First-principles data

We ran r2SCAN+U on tetragonal GaMoO4 (I4_1md, #109) and found that its rms displacement at 298 K (Ga, c) is 0.056 Å, its rms displacement at 298 K (Ga, perpendicular to c) is 0.064 Å, its rms displacement at 298 K (Mo, c) is 0.053 Å, its rms displacement at 298 K (Mo, perpendicular to c) is 0.054 Å, its rms displacement at 298 K (O, c) is 0.066 Å and its rms displacement at 298 K (O, perpendicular to c) is 0.072 Å.
When tetragonal NaMg2AlTe4 (I-42m, #121) is calculated with PET-MAD-S 1.6 (machine-learned potential), the lowest optical phonon at the zone centre (negative if imaginary) is 48.32 cm⁻¹, the mean lattice thermal conductivity at 300 K is 4.251 W/(m K), the lattice thermal conductivity across the c axis at 300 K is 4.200 W/(m K), the lattice thermal conductivity along the c axis at 300 K is 4.353 W/(m K) and the mean lattice thermal conductivity at 300 K with a single isotope of each element is 4.358 W/(m K).
When monoclinic K2YUS4 (P2/m, #10) is calculated with r2SCAN+rVV10, the states at the Fermi level per eV per atom of its element (Y 4d) is 0.15, the states at the Fermi level per eV per atom of its element (U 6d) is 0.20, the states at the Fermi level per eV per atom of its element (U 5f) is 0.26 and the states at the Fermi level per eV per atom of its element (S 3p) is 0.021.
When P-6m2 WN(0001) on Pm-3m Ca3SnO(110) is calculated with r2SCAN+rVV10 (remark: this method failed a lab check: work of separation), the work of separation is 3.31 J/m².
We ran r2SCAN with HSE06 band edges on K on Ba's site in BaSi4O9 (P-6c2) (remark: further charges may be stable) and found that its emission width at 300 K (electron capture at charge 0) is 0.84 eV.
We ran EAM (force field) on L12 AgCu3 (Pm-3m, #221) and found that its lowest optical phonon at the zone centre (negative if imaginary) is 118.2 cm⁻¹.
When monoclinic HgSn2Bi2 (C2/m, #12) is calculated with r2SCAN+rVV10, the colour CIELAB (L*) is 92, the colour CIELAB (a*) is 0.00, the colour CIELAB (b*) is 2 and the colour CIELAB (C*) is 2.
We ran r2SCAN+rVV10 with HSE06 band edges on F on O's site in Na2CaP2S6·8H2O (C2/c) (site 8f at 0.01 0.04 0.65) and found that its emission width at 300 K (hole capture at charge 0) is 0.73 eV.
We ran r2SCAN on orthorhombic La2PdCu (Amm2, #38) and found that its shear modulus is 11.8 GPa, its Young's modulus is 33.1 GPa, its Poisson ratio is 0.41, its density is 7.29 g/cm³, its hydrostatic bulk modulus is 58.0 GPa and its universal anisotropy index is 0.65.
When Ag3CuS2 (I41/amd) is calculated with revTPSS, the calculated band gap is 0.0 eV. When Ag3CuS2 (I41/amd) is measured, the band gap is 1.05 eV (room-temperature tetragonal, powder, 300 K, diffuse reflectance).
We ran HSE06+D3(BJ) on rhombohedral Sb2Se2Te (R-3m, #166) (-2% [11-20] uniaxial strain) and found that its calculated smallest direct gap is 0.482 eV, its energy relative to the unstrained cell is 2.483 meV/atom and its uniaxial stress, positive in tension is -1.447 GPa.
We ran r2SCAN on cubic Fr2KEuF6 (Fm-3m, #225) and found that its energy above hull is 0.0 meV/atom, its density is 5.65 g/cm³ and its formation energy with spin-orbit coupling is -3.363 eV/atom.
When GaMoO2 (P-1) is calculated with r2SCAN, the density is 7.23 g/cm³, the energy above competing phases is 86 meV/atom, the cohesive energy is 5.17 eV/atom and the states at Fermi level is 0.18 per eV per atom.
We ran r2SCAN+rVV10 on GeSe (100) on a Bi2O2S (021) substrate and found that its work of separation is 0.487 J/m² and its shortest distance across is 1.92 Å.
When MnAl (P4/mmm) (at 15 GPa) is calculated with rVV10, the volume is 12 Å³/atom.
When orthorhombic BaGe (Cmcm, #63) is calculated with r2SCAN (remark: metallic, and in good metals electrons carry most of the heat), the electronic thermal conductivity by Wiedemann Franz at 300 K is 11 W/(m K), the bulk over shear modulus is 1.61, the longitudinal sound speed is 3.36 km/s, the transverse sound speed is 1.96 km/s, the mean sound speed is 2.17 km/s, the Debye temperature is 201 K and the minimum lattice thermal conductivity is 0.39 W/(m K).
We ran r2SCAN+rVV10 on triclinic C12H10N6 (P-1, #2) and found that its electron density of states mass is 5.4 m_e, its effective density of conduction states at 300 K is 3.2e+20 per cm³, its distance to the next conduction band is 0.03 eV, its hole mass is 12 m_e, its hole density of states mass is 11 m_e and its effective density of valence states at 300 K is 9.7e+20 per cm³.
We ran r2SCAN on hexagonal LaMgTl (P-62m, #189) and found that its shear modulus is 34.8 GPa, its Young's modulus is 85.1 GPa, its Poisson ratio is 0.22, its density is 7.10 g/cm³, its hydrostatic bulk modulus is 50.7 GPa and its universal anisotropy index is 0.32.
We ran r2SCAN+U on rhombohedral NaLi2CeCl6 (R3, #146) and found that its energy above hull is 40 meV/atom and its density is 2.71 g/cm³.
We ran HSE06 on the indium 3d5/2 core state in orthorhombic perovskite LaInO3 and found that its binding energy from the valence band top is 439.14 eV.
When monoclinic ordered ZnS0.25Te0.75 (Cm, #8) is calculated with HSE06, the volume is 27 Å³/atom.
When monoclinic C6H7NS (Pc, #7) is calculated with r2SCAN+rVV10, the volume is 10 Å³/atom. Experimentally, C6H7NS (Pc) has a volume of 10.44 Å³/atom (203 K, diffraction).
We ran PET-OMat-S (machine-learned potential) on orthorhombic ordered MgS0.6Te0.2Se0.2 (Imm2, #44) and found that its transverse speed of sound in a polycrystal is 3.437 km/s and its elastic Debye temperature is 415.8 K.
When YNiSb (F-43m) (on the r2SCAN structure) is calculated with HISS, the calculated least direct gap is 1.58 eV.
When La2AgAl (Pmm2) is calculated with r2SCAN, the reflectance (450 nm) is 55 %, the reflectance (550 nm) is 63 %, the reflectance (633 nm) is 61 % and the reflectance (650 nm) is 62 %.
We ran r2SCAN on orthorhombic Mn3Pt5 (Cmmm, #65) and found that its bulk modulus is 200 GPa.
We ran r2SCAN on La4Ru3C5 (C2/m) and found that its electrons per atom (filled shells, C 2p) is 3.1 and its band centre from the Fermi level (filled shells, C 2p) is -4.45 eV.
When monoclinic Fe(NH3)2PO4 (P2_1/c, #14) is calculated with r2SCAN+U, the shear modulus is 26.0 GPa, the Young's modulus is 67.9 GPa, the Poisson ratio is 0.30, the density is 2.50 g/cm³, the hydrostatic bulk modulus is 54.4 GPa and the universal anisotropy index is 2.4.
When a-Si0.5B0.45K0.05O1.7 is calculated with r2SCAN+rVV10 (remark: a learned potential made the glass; the cells have voids), the longitudinal speed of sound is 4.51 km/s and the transverse speed of sound is 2.73 km/s.
When Li replacing Sr in monoclinic Sr2In2O5 (C2/m, #12) is calculated with r2SCAN with HSE06 band edges (remark: further charges may be stable), the emission width at 300 K (electron capture at charge 0) is 0.57 eV.
When orthorhombic LaRh2Bi (Pnma, #62) is calculated with r2SCAN, the reflectance (450 nm) is 43 %, the reflectance (550 nm) is 47 %, the reflectance (633 nm) is 55 % and the reflectance (650 nm) is 56 %.
When Pt2PdNi6 (P42/mnm) is calculated with PBEsol, the bulk modulus is 235 GPa.